Computed values

* Ba2AmTaO6 in C2/m: HSE06 computed band gap Eg 2.94 eV
* VSb2I2 in R-3m: HSE06 computed band gap Eg 1.71 eV
* Rb₃CaCu₂F₉ in No. 5: r²SCAN+U computed band gap Eg 2.91 eV
* La2CdCoO6 in R-3: HSE06 computed band gap Eg 2.77 eV
* SrCuSn₂ in No. 63: HSEsol computed band gap Eg 0.00 eV
* Zn₅Ga₁₂O₂N₁₄ in No. 6: HSE06 computed band gap Eg 1.93 eV
* CaSn₂Te₃ in No. 71: WC computed band gap Eg 0.63 eV
* wurtzite indium arsenide: TASK computed band gap Eg 0.62 eV; vs experimental value: InAs (wurtzite, P63mc): band gap = 0.48 eV (nanostructure, 10 K, polarized photocurrent spectroscopy)
* silicon diselenide (SiSe₂) in No. 72: HSE06 computed band gap Eg 3.25 eV; vs experimental value: SiSe2 (phase not stated): band gap = 2.4 eV
* Ag₅In₂Sn in No. 139: r2SCAN computed band gap Eg 0.00 eV
* ordered CdGeAs₁.₅P₀.₅ in No. 5: HSE06 computed band gap Eg 0.74 eV
* ordered BI₂Br in No. 6: HSE06 computed band gap Eg 3.52 eV
* Sr6UO8 in Fm-3m: HSE06 computed band gap Eg 1.92 eV
* K₂ScH₅ in No. 123, lattice fixed to that of K₂AlH₅: HSE06 computed band gap Eg 3.29 eV
* Ba4Pb4Ti3Nb4O24 in Cm: HSE06 computed band gap Eg 3.74 eV
* C₂₁H₁₆O₂S in No. 1: HSE06 computed band gap Eg 4.01 eV